| Compound | Space group | Case | Method | Remark | Result | experiment |
|---|---|---|---|---|---|---|
| NiRu | R-3m, rhombohedral | - | r²SCAN | - | volume 12.2 Å³ per atom | - |
| Mn₂Pd₂SbTe | P-4m2, tetragonal | - | r²SCAN | - | density 7.76 g/cm³; energy above competing phases 43 meV/atom; cohesive energy 3.72 eV/atom; states at Fermi level 0.19 per eV per atom | - |
| CaNi4B | P6/mmm | - | r²SCAN | - | energy of formation -0.28 eV per atom | - |
| B1 SrO | - | -2% biaxial strain parallel to (001) | PBE | - | calculated smallest direct gap 3.369 eV | SrO (Fm-3m): smallest direct gap = 5.79 eV (at X, at an unstated temperature, by optical measurements, on a single crystal) |
| LiMoO₃ | R3c, rhombohedral | - | r²SCAN | - | density 4.90 g/cm³; cohesive energy 5.34 eV/atom; states at Fermi level 0.288 per eV per atom | - |
| SrNiO₃ | R-3m, rhombohedral | - | r²SCAN | - | density 5.69 g/cm³; energy above competing phases 101 meV/atom; cohesive energy 4.85 eV/atom | - |
| CoSn-type PtTl | - | - | r²SCAN | - | energy of formation -0.17 eV per atom | - |
| Cs₂BrCl₅ | Pmc2₁, orthorhombic | - | r2SCAN+rVV10 | - | density 3.25 g/cm³; energy above competing phases 6 meV/atom; cohesive energy 2.53 eV/atom | - |
| NiHg7OF | C2/m | - | r²SCAN | - | net moment 0.00 μB per atom | - |
| Ti2IrCuSn2 | I-42d | - | r²SCAN | - | density 8.65 g/cm³; energy above competing phases -51 meV/atom; cohesive energy 5.00 eV/atom | - |
| YCu₃O₆ | R-3m, rhombohedral | spin-restricted | r2SCAN+rVV10 | - | volume 11.6 Å³ per atom | - |
| Cs₂AgBiCl₆ double perovskite | Fm-3m, cubic | - | r2SCAN+rVV10, averaged at 300 K | - | mean hole mass 0.46 mₑ | - |
| NaSnCl₃ | Pna2₁, orthorhombic | - | r2SCAN+rVV10 | - | largest coupling of a longitudinal thickness vibration 27.4 %; largest longitudinal piezoelectric strain coefficient 44.1 pC/N; largest longitudinal piezoelectric stress coefficient 0.97 C/m²; largest transverse coefficient e31,f of a clamped film 0.44 C/m²; largest longitudinal piezoelectric voltage coefficient 320.7 mV m/N; largest harvesting figure e31,f²/ε 1.7 GPa | - |
| TiAl | P-3m1, trigonal | - | PET-OMAD-S (machine-learned potential) | - | bulk modulus 91 GPa | TiAl (γ, P4/mmm): bulk modulus = 111 GPa |
| LaZnGaO₄ | I-4, tetragonal | - | r2SCAN, for one domain at 0 K | - | size of the longitudinal piezoelectric coefficient d along c 0.0 pC/N | - |
| RaCuSi₂O₆ | P4/mmm, tetragonal | - | r2SCAN+rVV10 | - | density 5.10 g/cm³; energy above competing phases 15 meV/atom; cohesive energy 5.95 eV/atom | - |
| Fe3RhO6 | Pna21 | - | r²SCAN | - | net moment 0.00 μB per atom | - |
| LiTi2S4 | Fd-3m | - | PBE | - | volume 18.8 Å³ per atom | - |
| ZrGeTe | P4/nmm | +2.4% uniaxial strain along [001], other dimensions held | LDA | - | lowest optical phonon at the zone centre (negative if imaginary) 92.48 cm⁻¹ | - |
| CsAgO | P-6m2, hexagonal | - | r²SCAN | - | density 5.25 g/cm³; cohesive energy 2.82 eV/atom | CsAgO (KAgO type, I-4): density = 5.26 g/cm³ (X-ray density) |
| GdZrTaB₆ | P6₃/mmc, hexagonal | - | r²SCAN | - | largest atomic moment 6.93 μB; magnetisation 0.87 T; size of the spin polarisation at Fermi level 14 %; lead of parallel spins over the best other order 3 meV per magnetic atom | - |
| costibite CoSbS | Pmn2₁, orthorhombic | - | PBE | - | energy of formation -0.35 eV per atom | - |
| Lu₂CdS₄ | Fd-3m, cubic | - | r²SCAN | - | energy of formation -1.92 eV per atom | - |
| K₃ScSi₂O₇ | P6₃/mmc, hexagonal | - | r²SCAN | without LO-TO splitting | top optical phonon 1090 cm⁻¹ | - |